DFT results

formula; space group; system; theory; remark; result; expt.
hexagonal GST147; -; -; r2SCAN+rVV10; -; "tellurium 5s occupation number per atom 1.9; band center ε_5s − E_VBM of occupied Te states -11.46 eV; tellurium 5p occupation number per atom 4.2; band center ε_5p − E_VBM of occupied Te states -2.98 eV"; -
tetragonal gadolinium sulfofluoride (GdSF); P4/nmm; -; DFT-r2SCAN; -; Weiss temperature 1.8 K; -
tetragonal La2ScZnO; P4/mmm; -; DFT-r2SCAN; -; net spin moment 0.2 μB/atom; -
hexagonal In2N; P63mc; -; DFT-r2SCAN; -; heat of formation 0.2 eV atom⁻¹; -
C49-titanium disilicide; -; (151) surface; DFT-r2SCAN; -; workfunction 4.4 eV; TiSi2 (Fddd): work function = 3.95 eV
YHf5N6; C2/m; -; DFT-r2SCAN; -; "real part of the dielectric function at 633 nm -13; imaginary part of the relative permittivity at 633 nm 1.4"; -
trigonal EuMn2P2; P-3m1; -; DFT-r2SCAN; -; ρλ figure of merit along the worst transport axis 579 ×10⁻¹⁶ Ω m²; -
rhombohedral Ca2AsI; R-3m; p-type carriers; HSE06 + SOC; -; "thermopower at 300 K for a doping level of 1e+18 cm⁻³ 466 μV/K; thermopower at 300 K for a doping level of 1e+19 cm⁻³ 275 μV/K; thermopower at 300 K for a doping level of 1e+20 cm⁻³ 128 μV/K; thermopower at 300 K for a doping level of 1e+21 cm⁻³ 73 μV/K"; -
Gd2MoO6; C2/c; (110) surface, ending in O over O, O, Mo, 2 O, Gd and O; DFT-r2SCAN; -; specific surface energy 0.9 J m⁻²; -
hexagonal Hf4AuC2S; P-6m2; -; DFT-r2SCAN; -; average DOS within approximately ±0.2 eV of the Fermi level 0.517 states/eV per atom; -
orthorhombic RhNiCu2Al4; Amm2; -; LDA (VWN); -; average DOS within approximately ±0.4 eV of the Fermi level 0.301 states/eV per atom; -
orthorhombic CaAl2Te2Se2; Pnc2; -; MACE-MPA-0+D3(BJ) (machine-learned potential); -; volume 28 Å^3/atom; -
Y3Pt2AuZn3; -; (10-10) slab, approx. thickness 13 Å, La instead of the outermost Y; DFT-r2SCAN; -; workfunction 2.7 eV; -
cubic iron monogermanide; -; -; optB86b-vdW; -; calculated E_gap 0.0 eV; band gap = 0 eV (a metal, no gap)
triclinic Pd(O2)Cl2; P-1; -; r2SCAN+rVV10; -; "size of the O NMR quadrupolar coupling C_Q 8.82 MHz; highest pure quadrupole resonance frequency of oxygen 2.65 MHz"; -
I4/mmm TaNi2(112) on P212121 BeO2H2(001); -; -; r2SCAN+rVV10; this method failed a lab check: work of separation; work per unit area to separate the interface into two free surfaces 1.38 J m⁻²; -
monoclinic Sr2FeSbO6; C2/m; -; r2SCAN+U; has imaginary modes; "largest imaginary phonon frequency -31 cm-1; phonon cut-off frequency ν_max 767 cm-1"; -
rhombohedral Na2AgSbCl6; R3; -; r2SCAN+rVV10; -; band center ε_3p − E_VBM of occupied Cl states -2.89 eV; -
GaS/SnS heterobilayer; -; -; r2SCAN+rVV10 with HSE06 band edges; this method failed a lab check: barrier for holes; E_v(SnS) - E_v(GaS) 1.74 eV; -
m-zirconium oxide; -; Sc-F pair (Sc_Zr–F_i); DFT-HSE06; "Sc_Zr–F_i(0) can rearrange into a lower defect; the host may rearrange around Sc_Zr–F_i(0); Sc_Zr–F_i can rearrange into a lower defect; shallow levels aren't counted"; highest charge state in which the defect is stable 0 e; -
orthorhombic Ba7Al4Sb9; Pmmn; (110) surface, Ba-terminated, with Sb beneath and, on the other side, Al-terminated, with Sb beneath; r2SCAN+rVV10; -; "mean surface energy γ 0.68 J m⁻²; average isotropic surface stress (positive = tensile) 0.2 N/m"; -
tetragonal Na2Ti2Sb2O; I4/mmm; -; r2SCANh; -; "unit-cell parameter a 4.164 Å; lattice parameter c 16.519 Å"; a = 4.144, c = 16.561 Å
tetragonal MgInBi2; P4/mmm; -; r2SCAN+rVV10; -; "imaginary part of the interband dielectric function at 0.5 eV 32; imaginary part of the interband dielectric function at 0.75 eV 38; imaginary part of the interband dielectric function at 1 eV 34; imaginary part of the interband dielectric function at 1.25 eV 30; imaginary part of the interband dielectric function at 1.5 eV 34; imaginary part of the interband dielectric function at 2 eV 24"; -
tetragonal CoCuAl2; I4/mmm; -; PET-OMat-S (machine-learned potential); -; K_0 144 GPa; -